First-principles data

LuHfS₂ [P6₃/mmc, #194] by PBE => mass per unit volume 9.39 g cm⁻³, energy above the convex hull of competing phases 85 meV/atom, cohesive energy 5.75 eV atom⁻¹, DOS(EF) 0.44 per eV per atom
SrZnSiSe4 [Ama2] by r2SCAN => mass per unit volume 4.44 g cm⁻³, energy above the convex hull of competing phases -8 meV/atom, cohesive energy 3.75 eV atom⁻¹; vs observed: SrZnSiSe4 (orthorhombic): density 4.503 g/cm³ (calculated from X-ray cell)
Cs₄HfSe₄ [P4̄3m, #215], nonmagnetic calculation by PBE => enthalpy of formation -1.27 eV atom⁻¹
BaHgS₂ [Pmc2₁, #26] by r²SCAN+rVV10 => volume 27.8 A^3/atom; vs observed: volume 27.86 Å³/atom (296 K, diffraction)
Ruddlesden–Popper Sr3Ti2O7 [I4/mmm] by r2SCAN => calculated bandgap 2.34 eV; vs observed: band gap 3.14 eV (powder, UV-visible diffuse reflectance)
FePtPd₂Ni₄ [P4mm, #99], neutral vacancy on the Pd sublattice, supercell size: 32 atoms by PBEsol => mean density of states in a window of roughly ±0.4 eV centred on EF 1.240 states/eV per atom, spin polarization near the Fermi level -42.48 %, net spin magnetic moment per cell 25.45 Bohr magnetons, max. atomic spin moment ms 2.971 Bohr magnetons
BiSbTe₃ [P3m1, #156] by HSE06@PBE => calculated minimum direct band gap 0.524 eV
NaAg₃Bi₂O₆ [P6₃22, #182] by r2SCAN => enthalpy of formation -0.87 eV atom⁻¹